DFT results

## Mn2Fe5 (P-1)
DFT (r2SCAN) results
shear modulus: 60 GPa
Young's modulus: 154 GPa

## orthorhombic Ta2Ge (Pnma)
r2SCAN+rVV10 results
shear modulus: 111 GPa
Young's modulus: 285 GPa

## monoclinic GeSiON2 (Cm)
DFT (r2SCAN) results
shear modulus: 83 GPa
Young's modulus: 202 GPa

## NH4VP2O7 (P21/c)
r2SCAN+U results
shear modulus: 40.9 GPa
Young's modulus: 99.5 GPa
Poisson ratio: 0.22
density: 2.68 g/cm³
hydrostatic bulk modulus: 55.2 GPa
universal anisotropy index: 0.83

## rhombohedral Sc2TeS (R3m)
DFT (r2SCAN) results
shear modulus: 54.8 GPa
Young's modulus: 136 GPa
Poisson ratio: 0.24
density: 4.91 g/cm³
hydrostatic bulk modulus: 85.5 GPa
universal anisotropy index: 0.17

## MnTeSe (P3m1)
r2SCAN+rVV10 results
shear modulus: 16.2 GPa
Young's modulus: 42.6 GPa
Poisson ratio: 0.32
density: 6.18 g/cm³
hydrostatic bulk modulus: 35.6 GPa
universal anisotropy index: 2.1

## SiOSe3 (P31)
r2SCAN+rVV10 results
shear modulus: 6 GPa
Young's modulus: 15 GPa

## hexagonal Sc5Bi3 (P63/mcm)
DFT (r2SCAN) results
shear modulus: 37.0 GPa
Young's modulus: 94.5 GPa
Poisson ratio: 0.28
density: 7.27 g/cm³
hydrostatic bulk modulus: 70.6 GPa
universal anisotropy index: 0.22

## DyMnSi (Pnma)
DFT (r2SCAN) results
shear modulus: 58 GPa

## cubic BaSr2F (Fd-3m)
r2SCAN+rVV10 results
shear modulus: 11.5 GPa
Young's modulus: 28.9 GPa
Poisson ratio: 0.26
density: 3.02 g/cm³
hydrostatic bulk modulus: 19.8 GPa
universal anisotropy index: 0.00

## triclinic K8Cr4UO18(NO3)2 (P-1)
DFT (r2SCAN) results
shear modulus: 13.0 GPa
Young's modulus: 33.5 GPa
Poisson ratio: 0.29
density: 3.12 g/cm³
hydrostatic bulk modulus: 23.8 GPa
universal anisotropy index: 1.3

## monoclinic CaCu3Ga2Ru2O12 (C2/m)
DFT (r2SCAN) results
shear modulus: 106 GPa
Young's modulus: 273 GPa
Poisson ratio: 0.29
density: 6.35 g/cm³
hydrostatic bulk modulus: 214 GPa
universal anisotropy index: 0.06

## tetragonal LaRu2GeAs (I4mm)
DFT (r2SCAN) results
shear modulus: 75.2 GPa
Young's modulus: 188 GPa
Poisson ratio: 0.25
density: 8.66 g/cm³
hydrostatic bulk modulus: 123 GPa
universal anisotropy index: 0.30

## YMnCoP2 (I-4m2)
DFT (r2SCAN) results
shear modulus: 113 GPa
Young's modulus: 272 GPa
Poisson ratio: 0.20
density: 6.32 g/cm³
hydrostatic bulk modulus: 143 GPa
universal anisotropy index: 0.59

## hexagonal Mo2Ga2C (P63/mmc)
DFT (r2SCAN) results
shear modulus: 94.0 GPa
Young's modulus: 237 GPa
Poisson ratio: 0.26
density: 7.89 g/cm³
hydrostatic bulk modulus: 162 GPa
universal anisotropy index: 0.12
experimental value: bulk modulus 139 GPa (synchrotron X-ray diffraction in a diamond anvil cell)

## BeAl2Se4 (P-42m)
r2SCAN+rVV10 results
shear modulus: 37 GPa
Young's modulus: 91 GPa

## orthorhombic Ba2RuO3N (Immm)
DFT (r2SCAN) results
shear modulus: 63 GPa
Young's modulus: 163 GPa

## EuCr2As2 (I4/mmm)
DFT (r2SCAN) results
shear modulus: 31.2 GPa
Young's modulus: 80.2 GPa
Poisson ratio: 0.28
density: 6.75 g/cm³
hydrostatic bulk modulus: 61.5 GPa
universal anisotropy index: 0.12

## cubic HfCoRhSn (F-43m)
DFT (r2SCAN) results
shear modulus: 74 GPa
Young's modulus: 196 GPa

## cubic AgSc5Te8 (F-43m)
r2SCAN+rVV10 results
shear modulus: 13.2 GPa
Young's modulus: 36.4 GPa
Poisson ratio: 0.38
density: 5.12 g/cm³
hydrostatic bulk modulus: 51.6 GPa
universal anisotropy index: 0.65

## tetragonal V5CrFe4 (P4/mmm)
DFT (r2SCAN) results
shear modulus: 98.7 GPa
Young's modulus: 227 GPa
Poisson ratio: 0.15
density: 6.88 g/cm³
hydrostatic bulk modulus: 109 GPa
universal anisotropy index: 0.02

## tetragonal ErTiSi (P4/nmm)
DFT (r2SCAN) results
shear modulus: 61.9 GPa
Young's modulus: 154 GPa
Poisson ratio: 0.24
density: 6.70 g/cm³
hydrostatic bulk modulus: 98.5 GPa
universal anisotropy index: 0.80

## B20 TcSi
DFT (r2SCAN) results
shear modulus: 107 GPa
Young's modulus: 280 GPa

## cubic MnZn6 (Fm-3m)
DFT (r2SCAN) results
shear modulus: 46.5 GPa
Young's modulus: 117 GPa
Poisson ratio: 0.26
density: 7.06 g/cm³
hydrostatic bulk modulus: 82.7 GPa
universal anisotropy index: 0.96

## orthorhombic Mg4NiMn3O8 (C222)
r2SCAN+U results
shear modulus: 100 GPa
Young's modulus: 251 GPa

## tetragonal La5Sc4Au4 (I4/m)
DFT (r2SCAN) results
shear modulus: 17.3 GPa
Young's modulus: 46.6 GPa
Poisson ratio: 0.35
density: 7.80 g/cm³
hydrostatic bulk modulus: 51.0 GPa
universal anisotropy index: 0.52

## tetragonal AgCuHgSnTe4 (I-4)
r2SCAN+rVV10 results
shear modulus: 16 GPa
Young's modulus: 44 GPa

## rhombohedral Sr2NF (strontium nitride fluoride) (R-3m)
DFT (r2SCAN) results
shear modulus: 37.9 GPa
Young's modulus: 94.2 GPa
Poisson ratio: 0.24
density: 4.59 g/cm³
hydrostatic bulk modulus: 59.9 GPa
universal anisotropy index: 0.24

## hexagonal SmIrIn (P-62m)
DFT (r2SCAN) results
shear modulus: 39 GPa
Young's modulus: 104 GPa

## C40 TaSi2 (P6222)
DFT (r2SCAN) results
shear modulus: 156 GPa
Young's modulus: 371 GPa
Poisson ratio: 0.19
density: 9.11 g/cm³
hydrostatic bulk modulus: 195 GPa
universal anisotropy index: 0.05
experimental value: shear modulus 151 GPa (295 K, resonant ultrasound spectroscopy), Young's modulus 359 GPa (295 K, resonant ultrasound spectroscopy), Poisson's ratio 0.1892 (single crystal, resonant ultrasound spectroscopy), density 9.14 g/cm³ (given as specific gravity), bulk modulus 192.5 GPa (295 K, resonant ultrasound spectroscopy)

## cubic Li9NS3 (Pm-3m)
DFT (r2SCAN) results
shear modulus: 42.9 GPa
Young's modulus: 100 GPa
Poisson ratio: 0.17
density: 1.74 g/cm³
hydrostatic bulk modulus: 50.0 GPa
universal anisotropy index: 0.10

## orthorhombic Sr3Au9In2 (Immm)
DFT (r2SCAN) results
shear modulus: 15.3 GPa
Young's modulus: 43.0 GPa
Poisson ratio: 0.41
density: 11.7 g/cm³
hydrostatic bulk modulus: 77.6 GPa
universal anisotropy index: 1.9